* Cs2Tl(BF4)3 in P-4m2: PBE atomic volume 18.4 Å^3/atom
* rhombohedral LiO₃Br in R3m, No. 160: LAK atomic volume 16.0 Å^3/atom
* tetragonal TiSi₃C₄ in P4̄m2, No. 115, biaxially strained by -1% in the (001) plane: r2SCAN atomic volume 10.9 Å^3/atom
* B2 YAu in Pm3̄m, No. 221: PBEsol atomic volume 22.3 Å^3/atom [measured: volume = 22.54 Å³/atom (diffraction)]
* trigonal Ba₂CaH₆ in P3̄, No. 147: r2SCAN atomic volume 16.7 Å^3/atom
* TlNbO4 in C2/c: r2SCAN atomic volume 12.8 Å^3/atom
* tetragonal ZrIn in P4/nmm, No. 129: r2SCAN atomic volume 23.2 Å^3/atom
* wurtz-stannite Cu₂MgSiSe₄: r2SCAN atomic volume 22.0 Å^3/atom [measured: volume = 21.98 Å³/atom (293 K, diffraction)]
* orthorhombic BaCaAg₂Si₂ in Pmm2, No. 25: PET-MAD-S 1.6 (machine-learned potential) atomic volume 25.4 Å^3/atom
* gamma′-V₂O₅ in Pnma, No. 62: r2SCAN atomic volume 13.0 Å^3/atom [measured: V2O5 (Pmmn): volume = 12.80 Å³/atom (292 K, diffraction)]
* rhombohedral Cu₃ScSe₃ in R3̄, No. 148: HSE06 atomic volume 18.8 Å^3/atom
* hexagonal Zr₅Bi₃As in P6₃/mcm, No. 193: r2SCAN atomic volume 22.5 Å^3/atom
* tetragonal IrO₂ in P4₂/mnm, No. 136: PET-OMAD-S (machine-learned potential) atomic volume 10.5 Å^3/atom [measured: volume = 10.68 Å³/atom (diffraction)]
* rhombohedral ordered Cd₀.₅Zn₀.₅Te in R3m, No. 160: PBEsol atomic volume 31.0 Å^3/atom
* zinc-blende BP in F-43m, at 2 GPa: PET-MAD-S 1.6 (machine-learned potential) atomic volume 11.6 Å^3/atom [measured: BP (F-43m) at ambient pressure: volume = 11.77 Å³/atom (diffraction)]
* orthorhombic Zr₃As₂ in Pnma, No. 62: r2SCAN atomic volume 20.2 Å^3/atom
* half-Heusler MgAuSn in F4̄3m, No. 216: PBEsol atomic volume 22.0 Å^3/atom [measured: volume = 21.95 Å³/atom (diffraction)]
* cubic NbRh₃ in Pm3̄m, No. 221: r²SCAN+rVV10 atomic volume 14.3 Å^3/atom [measured: volume = 14.34 Å³/atom (diffraction)]
* monoclinic La₂Pd₂I in C2/m, No. 12: r2SCAN atomic volume 29.6 Å^3/atom
* tetragonal RbKCu₂F₆ in P4/mcc, No. 124: r2SCAN atomic volume 13.7 Å^3/atom
* trigonal Sr₂Ir in P3̄m1, No. 164: PBE atomic volume 38.8 Å^3/atom
* rhombohedral K₂HfAs₂O₆ in R3̄m, No. 166: r²SCANh atomic volume 15.5 Å^3/atom
* hexagonal Be in P6₃/mmc, No. 194: r2SCAN atomic volume 7.9 Å^3/atom [measured: volume = 8.11 Å³/atom (diffraction)]
* tetragonal KLiTe in P4/nmm, No. 129: LDA atomic volume 27.6 Å^3/atom [measured: volume = 30.12 Å³/atom (diffraction)]